Crystal	Space group	Case	Functional	Remark	Result	experiment
zircon-type gadolinium orthoarsenate	-	[110]–[001] shear strain: +3.38%	PBE0	-	largest atomic spin magnetic moment 6.945 μ_B; strain-induced change in total energy 2.830 meV/atom; shear stress τ 1.972 GPa	-
TiVCr2N4	Pmmm	at 6 GPa	HSE06	doubtful	largest atomic spin magnetic moment 2.706 μ_B	-
CrAsSe4	C2/m	↑↑ spin arrangement	HSE06	-	largest atomic spin magnetic moment 2.970 μ_B	-
RbLiRhF6	P312	-	r²SCAN+rVV10	-	largest atomic spin magnetic moment 0.656 μ_B	-
BaTb2PdO5	P4/mbm	-	r²SCAN	-	largest atomic spin magnetic moment 5.868 μ_B	-
MnRuNiGa	F-43m	neutral Ru_Ga defect, simulation box of 32 atoms	GGA-PBEsol	doubtful	largest atomic spin magnetic moment 3.053 μ_B	-
FeW3	Fm-3m	-	HSE03	-	largest atomic spin magnetic moment 3.004 μ_B	-
Mn2Cd2SSe3	R3m	-	HSEsol	not the ground state	largest atomic spin magnetic moment 4.651 μ_B	-
MnGe4Se5(110) slab	I4	film 12.3 angstroms in thickness	r²SCAN	-	largest atomic spin magnetic moment 4.373 μ_B	-
lanthanum orthoferrite	R-3c	spin spiral, turn angle 90°	LDA	doubtful	largest atomic spin magnetic moment 2.361 μ_B	LaFeO3 (orthorhombic perovskite, Pnma): ordered moment = 4.6 μB (for Fe)
vanadium trioxide	R-3	Ti_V defect (site 2 of 3), 6.25% Ti-doped	TM	doubtful	largest atomic spin magnetic moment 1.656 μ_B	-
Mg2CuAs2O8	P-1	-	PBEsol+D3(BJ)	-	largest atomic spin magnetic moment 0.582 μ_B	-